## Ba4IrSI2 (space group P2/m)
r2SCAN+rVV10 results
energy above hull: 0.0 meV/atom
cohesive energy: 4.33 eV/atom
states at Fermi level: 0.45 per eV per atom
unenhanced Sommerfeld coefficient: 8.56 mJ/(mol K²)
density: 5.67 g/cm³
formation energy with spin-orbit coupling: -1.498 eV/atom

## half-Heusler MgCuSn
PET-OMAD-S (machine-learned potential) results
mean linear thermal expansion coefficient at 300 K: 17.43 10⁻⁶/K
mean Grüneisen parameter at 300 K: 1.739
heat capacity at constant pressure at 300 K: 72.96 J/(mol K)
entropy at 298.15 K: 104.43 J/(mol K)

## Sc$_{6}$MgNi$_{2}$ (space group Immm, no. 71)
DFT-r2SCAN results
energy above hull: 26 meV/atom
cohesive energy: 4.12 eV/atom
states at Fermi level: 1.23 per eV per atom
unenhanced Sommerfeld coefficient: 26.10 mJ/(mol K²)
density: 3.67 g/cm³

## barium thiosilicate (Ba2SiS4) (space group Pnma, no. 62)
r2SCAN+rVV10 results
vibrational entropy (50 K): 37.1 J/(mol K)
vibrational entropy (100 K): 93.8 J/(mol K)
vibrational entropy (200 K): 179.2 J/(mol K)
vibrational entropy (298 K): 238.7 J/(mol K)
vibrational entropy (600 K): 353.5 J/(mol K)
vibrational entropy (1000 K): 441.0 J/(mol K)

## La$_{8}$CoMn$_{7}$O$_{24}$ (space group Pm$\bar{3}$m, no. 221)
r2SCAN+U results
energy above hull: 55 meV/atom
states at Fermi level: 0.08 per eV per atom
unenhanced Sommerfeld coefficient: 7.2 mJ/(mol K²)
density: 6.84 g/cm³

## SrPtGe$_{3}$ (space group I4mm, no. 107)
DFT-r2SCAN results
energy above hull: 0.0 meV/atom
cohesive energy: 4.48 eV/atom
states at Fermi level: 0.30 per eV per atom
unenhanced Sommerfeld coefficient: 3.50 mJ/(mol K²)
density: 8.07 g/cm³
formation energy with spin-orbit coupling: -0.651 eV/atom

## Sc$_{7}$HfIr$_{16}$Al$_{8}$ (space group Fm$\bar{3}$m, no. 225)
r2SCAN, quasi-harmonic to first order, at constant pressure, with the electrons' part, if any results
heat capacity at constant pressure at 300 K by r2SCAN: 742 J/(mol K)

## K$_{3}$LiIr$_{2}$O$_{9}$ (space group P6$_{3}$/mmc, no. 194)
DFT-r2SCAN results
energy above hull: 0.0 meV/atom
cohesive energy: 4.17 eV/atom
states at Fermi level: 0.50 per eV per atom
unenhanced Sommerfeld coefficient: 17.8 mJ/(mol K²)
density: 5.37 g/cm³
formation energy with spin-orbit coupling: -1.255 eV/atom

## Nb$_{2}$SnReSe$_{8}$ (space group Cm, no. 8), +0.75% uniaxial strain along [010]
PBEsol+DMFT results
electronic heat capacity coefficient γ: 13.96 mJ/(mol K²)

## Ca5Pd (space group Pnma)
DFT-r2SCAN results
energy above hull: 0.0 meV/atom
cohesive energy: 2.70 eV/atom
states at Fermi level: 0.74 per eV per atom
unenhanced Sommerfeld coefficient: 10.44 mJ/(mol K²)
density: 2.38 g/cm³

## CaLaRhGe2 (space group C2/m)
DFT-r2SCAN results
energy above hull: 103 meV/atom
cohesive energy: 4.66 eV/atom
states at Fermi level: 0.34 per eV per atom
unenhanced Sommerfeld coefficient: 4.00 mJ/(mol K²)
density: 6.08 g/cm³

## LuNi$_{5}$ (space group P6/mmm, no. 191), +3% uniaxial strain along [0001], other dimensions held
PBEsol+DMFT results
electronic heat capacity coefficient γ: 43.566 mJ/(mol K²)

## Ni6BAs2 (space group P-62m)
DFT-r2SCAN results
energy above hull: 0.0 meV/atom
cohesive energy: 4.70 eV/atom
states at Fermi level: 0.25 per eV per atom
unenhanced Sommerfeld coefficient: 5.40 mJ/(mol K²)
density: 8.73 g/cm³

## SrPdGa$_{3}$ (space group Cmcm, no. 63)
DFT-r2SCAN results
isochoric heat capacity (50 K): 47.5 J/(mol K)
isochoric heat capacity (100 K): 92.0 J/(mol K)
isochoric heat capacity (200 K): 115.0 J/(mol K)
isochoric heat capacity (298 K): 120.0 J/(mol K)
isochoric heat capacity (600 K): 123.5 J/(mol K)
isochoric heat capacity (1000 K): 124.5 J/(mol K)

## palladium ditelluride (space group Pnnm, no. 58)
r2SCAN with the coupling to phonons results
Sommerfeld coefficient γ in r2SCAN: 5.06 mJ/(mol K²)
experimental value: PdTe2 (P-3m1): Sommerfeld coefficient = 6 mJ/(mol K²) (from 0.4 to 3 K, from the normal state's heat capacity, on a single crystal)

## Zr4TiTaN6 (space group Amm2), +1% biaxial strain in the (100) plane
PBEsol+DMFT results
electronic heat capacity coefficient γ: 9.79 mJ/(mol K²)

## Co$_{2}$NiPt$_{9}$ (space group P4/mmm, no. 123)
DFT-r2SCAN results
energy above hull: 3 meV/atom
cohesive energy: 5.56 eV/atom
states at Fermi level: 1.03 per eV per atom
unenhanced Sommerfeld coefficient: 29.2 mJ/(mol K²)
density: 18.55 g/cm³
formation energy with spin-orbit coupling: -0.108 eV/atom

## eta-Mo$_{3}$Co$_{3}$C
DFT-r2SCAN results
vibrational entropy (50 K): 13.3 J/(mol K)
vibrational entropy (100 K): 56.7 J/(mol K)
vibrational entropy (200 K): 135.8 J/(mol K)
vibrational entropy (298 K): 193.2 J/(mol K)
vibrational entropy (600 K): 305.9 J/(mol K)
vibrational entropy (1000 K): 393.4 J/(mol K)

## LaMg$_{2}$As$_{2}$ (space group P$\bar{3}$m1, no. 164)
DFT-r2SCAN results
energy above hull: 10 meV/atom
cohesive energy: 3.74 eV/atom
states at Fermi level: 0.35 per eV per atom
unenhanced Sommerfeld coefficient: 4.10 mJ/(mol K²)
density: 4.65 g/cm³

## amorphous Si89Al11 oxynitride with 39% N
r2SCAN+rVV10 results
remark: a learned potential made the glass
vibrational entropy at 300 K: 1.44 k_B per atom
zero-point energy: 106 meV/atom

## a-C-N-H-Si (25 at.% N, 23 at.% H and 23 at.% Si, balance C, ρ = 2.001 g/cm³)
r2SCAN+rVV10 results
remark: a learned potential made the glass
vibrational entropy at 300 K: 1.141 k_B per atom
zero-point energy: 160 meV/atom

## Ag2Al (space group Fm-3m)
DFT-r2SCAN results
lowest optical phonon at the zone centre (negative if imaginary): 111.9 cm⁻¹
mean linear thermal expansion coefficient at 300 K: 18.76 10⁻⁶/K
mean Grüneisen parameter at 300 K: 2.187
heat capacity at constant pressure at 300 K: 74.70 J/(mol K)
entropy at 298.15 K: 122.43 J/(mol K)
experimental value: Ag2Al (P63/mmc): heat capacity = 75.3 J/(mol K) (298 K); Ag2Al (P63/mmc): linear thermal expansion coefficient = 23 10⁻⁶/K (293 K, polycrystalline average derived from measured a- and c-axis expansion, X-ray diffraction)

## Ni12AlAgCu2 (space group P-1), +1.5% biaxial strain in the (010) plane
PBEsol+DMFT results
electronic heat capacity coefficient γ: 173.8 mJ/(mol K²)

## beta-tungsten hexachloride (WCl6)
r2SCAN+rVV10 results
isochoric heat capacity (50 K): 58.1 J/(mol K)
isochoric heat capacity (100 K): 102.9 J/(mol K)
isochoric heat capacity (200 K): 145.6 J/(mol K)
isochoric heat capacity (298 K): 159.6 J/(mol K)
isochoric heat capacity (600 K): 170.8 J/(mol K)
isochoric heat capacity (1000 K): 172.9 J/(mol K)
experimental value: WCl6 (R-3): heat capacity = 175.4 J/(mol K) (298 K)